formula, symmetry, system, functional, remark, result, expt.
Sc3PTe, #11, -, r2SCAN, "metallic, and in good metals electrons carry most of the heat", bulk modulus divided by modulus of rigidity 1.78; longitudinal wave speed c_L 5.59 km/s; transverse elastic wave velocity v_t 3.17 km/s; Debye velocity 3.53 km/s; Θ_D 376 K; minimum phonon thermal conductivity 0.85 W/(m K), -
MgCd3Te4, C2/m, -, PBEsol, -, lowest ω_opt(Γ) (< 0 if imaginary) 23.64 cm-1, -
DyPS4, I41/acd, -, r2SCAN, -, gravimetric heat capacity at constant volume (298 K) 0.399 J/(g K), -
VCoPt2, P4/mmm, -, r2SCAN, -, V-site V_zz -2.36 ×10²¹ V/m²; EFG asymmetry parameter η at the V site 0.00; unsigned quadrupole coupling constant (QCC) of V 2.96 MHz; highest V NQR frequency 0.635 MHz; EFG asymmetry parameter η at the Co site 0.00, -
SnTiAg2S4, #31, -, r2SCAN, -, electron density-of-states effective mass 3.4 m_e; N_C (300 K) 1.5e+20 per cm³; energy difference between the first and second conduction bands 0.00 eV; effective mass of holes 1.4 m_e; effective hole mass for density of states calculations 3.9 m_e; N_V (300 K) 1.9e+20 per cm³, -
M'-terbium tantalate, -, mobile electrons, HSE06, -, maximum power factor divided by relaxation time at room temperature 11 ×10¹⁰ W/(m K² s); maximum power factor divided by relaxation time at 600 K 24 ×10¹⁰ W/(m K² s); maximum power factor divided by relaxation time at 900 K 32 ×10¹⁰ W/(m K² s), -
InPd4Ni, #12, -, r2SCAN, -, volume scaling exponent of the magnetic moment 1.86; B 162 GPa, -
CdPbLi2Br6, #146, -, r²SCAN+rVV10, -, electron effective mass in the ab plane 0.88 m_e; c-axis electron effective mass 1.4 m_e, -
Al2Sc5Te2, #64, -, r2SCAN, -, N(E_F) including spin-orbit coupling 0.84 per eV per atom, -
BaCaZnP2, Cmc21, -, r²SCAN+rVV10, -, gravimetric heat capacity at constant volume (298 K) 0.383 J/(g K), -
In2S3 (indium sulfide), #167, -, HISS, -, calculated largest eigenvalue gap in the neighborhood of the Fermi level 2.176 eV; calculated energy gap between occupied and unoccupied states 2.176 eV, "In2S3 (β, I41/amd): band gap 2.0 eV"
Al3CuNi, #156, -, r2SCAN, -, magnetization M 0.00 Bohr magnetons per atom, -
defect chalcopyrite Al2HgSe4, #82, -, r²SCAN shifted to the HSE06 gap, -, ordinary refractive index at 589 nm 2.76; index of refraction for c-polarized light (589 nm) 2.67, -
Cu3BaO4, #65, "neutral vacant Ba site (Va(Ba)), in the barium-rich limit", r2SCAN, -, formation energy E_f 6.70 eV, -
SiO2 (silica), #72, at 6 GPa, rVV10, -, mean atomic volume 11.0 Å3/atom, SiO2 (P3121) at ambient pressure: volume 12.56 Å³/atom (diffraction)
C6H8Li2O4, #2, -, r²SCAN+rVV10 shifted to the HSE06 gap, -, n_∞ 1.57; electronic part of the relative permittivity (ε_el) 2.48; refractive index at 589 nm 1.59; long-wavelength Δn 0.069; birefringence (λ = 589 nm) 0.073; V-number 62, -